{"compound": "PtNi", "space_group": "R-3m", "system": "-1% biaxial strain in the (11-20) plane", "method": "r2SCAN", "net magnetic moment μ [μ_B/atom]": 0.6, "measured": "unstrained Ni0.5Pt0.5 (alloy, Fm-3m): saturation moment per atom 0.22 μB (average moment per atom)"}